Computed values

Within DFT-r2SCAN, IrBO₃ (space group #167) is found to have a formation energy from the elements of -1.62 eV/atom.
Within DFT-r2SCAN, Cu₃BiSe₄ (space group #31) is found to have a highest phonon frequency ω_max of 210 1/cm, a mean vibrational frequency of 128 1/cm, a Debye temperature θD from the average phonon frequency of 245 K, a width of the largest phonon bandgap of 0 1/cm, a zero-point vibrational energy of 23.8 meV atom⁻¹ and a constant-volume specific heat capacity at 298 K of 0.268 J g⁻¹ K⁻¹.
Within r2SCAN+rVV10, I4/mmm In(110) on F-43m GaN(110) is found to have a smallest cross-interface atomic separation of 2.22 angstrom and an interfacial dipole shift of -0.473 eV.
Within r2SCAN+rVV10 with HSE06 band edges, the orthorhombic InGaN₂(100) [wurtzite (11-20)]/tetragonal LaSF(001) heterojunction is found to have a valence band offset of InGaN₂ with respect to LaSF of 0.396 eV and a conduction band offset of InGaN₂ with respect to LaSF of -0.363 eV.
orthorhombic LaCrO₃(110)/monoclinic Nb₂O₅(100) was studied in r2SCAN+rVV10, where its work of separation (WoS) equals 1.78 J/m², its smallest cross-interface atomic separation equals 1.95 angstrom and its interfacial dipole shift equals -2.22 eV.
C12H7BrCl2O3S (space group P-1) was studied in r2SCAN+rVV10, where its C–H nearest-neighbor distance equals 1.08 angstrom, its closest C–C contact distance equals 1.39 angstrom, its C–O nearest-neighbor distance equals 1.39 angstrom, its O–S nearest-neighbor distance equals 1.43 angstrom, its C–Cl nearest-neighbor distance equals 1.73 angstrom and its C–Br nearest-neighbor distance equals 1.89 angstrom.
Within DFT-r2SCAN, a lanthanum dopant on a calcium site neighboring a hydrogen interstitial defect (La_{Ca}–Hᵢ) in CaF₂ (space group #225) (remark: La_Ca–H_i(+2) is lower with its parts further apart) is found to have an E_bind (La_{Ca}• + Hᵢ• ⇌ (La_{Ca}-Hᵢ)••, energy released on pairing) of -1.26 eV.
Within DFT-r2SCAN, Rb2YPd5As2 (space group Cmcm) is found to have an atomic volume of 22.6 Å³ per atom.
Nb3AlC2 (space group P63/mmc) was studied in DFT-r2SCAN, where its maximum ρλ over the transport axes equals 54.7 ×10⁻¹⁶ Ω m².
Within DFT-r2SCAN, Gd₂P₃N₇ (space group #113) is found to have a formation energy from the elements of -1.27 eV/atom.
C₆H₄O₄N₂·H₂O (space group #2) was studied in DD-RSH-CAM, where its computed DD-RSH-CAM minimum direct gap minus fundamental gap equals 0.03 eV.
Within DFT-r2SCAN, NiCrF₆ (space group #148) is found to have a largest local spin magnetic moment μ_spin of 1.824 μ_B.
Within r2SCAN+rVV10, BaSr3Zr4Se12 (space group Pm) is found to have a splitting of the top two valence bands of 0.06 eV.
Within DFT-HSE06, TaCs₂Br₄F₂ (space group #12) is found to have a maximum absolute local magnetic moment on Ta (atomic-sphere integration) of 0.34 μ_B.
MoSmO₄Cl (space group #12) was studied in DFT-r2SCAN, where its static relative permittivity equals 8.7.
Within DFT (LDA), PdV₂ (space group #129) is found to have a mean density of states in a window of roughly ±0.2 eV centred on EF of 0.918 states/eV per atom.
In experiments on PbSb2O6 (P-31m), a = 5.298, c = 5.375 Å (hexagonal, X-ray diffraction). Within DFT-PBEsol, rosiaite (PbSb₂O₆) is found to have a length of lattice vector a of 5.334 angstrom, a lattice parameter c of 5.366 angstrom, a ρ of 6.866 g/cm3 and an average nearest-neighbor distance of 2.070 angstrom.
In₂Al₄As₅Bi (space group #156) (-2.25% biaxial strain in the (0001) plane) was studied in r2SCANh, where its computed bandgap energy equals 0.65 eV.
ZrSeF2 (space group I4/mmm) was studied in r2SCAN+rVV10, where its atomic volume equals 16.9 Å³ per atom.
Experiment gives BaO (Fm-3m) a highest zone-centre phonon of 146 cm⁻¹ (infrared TO mode). B8 BaO was studied in WC (remark: without LO-TO splitting), where its highest phonon wavenumber at q = 0 (without LO–TO splitting) equals 429 1/cm.
Within DFT-r2SCAN, the (110) facet of Hf₃As (space group #15) is found to have a specific surface energy of 1.97 J/m².
Co₇Ge (space group #225) was studied in DFT-r2SCAN, where its ρ equals 9.013 g/cm3, its average nearest-neighbor distance equals 2.509 angstrom, its length of lattice vector a equals 7.097 angstrom and its avg. NN distance at the Ge site (12 neighbors) equals 2.509 angstrom.
Ga₂PtCaO₅ (space group #1) was studied in DFT-r2SCAN, where its magnetization M equals 0.00 Bohr magnetons per atom.
Within DFT-r2SCAN, Ca4AgZn3 (space group R-3m) is found to have a Ca–Zn nearest-neighbor distance of 3.12 angstrom and a Ca–Ag nearest-neighbor distance of 3.17 angstrom.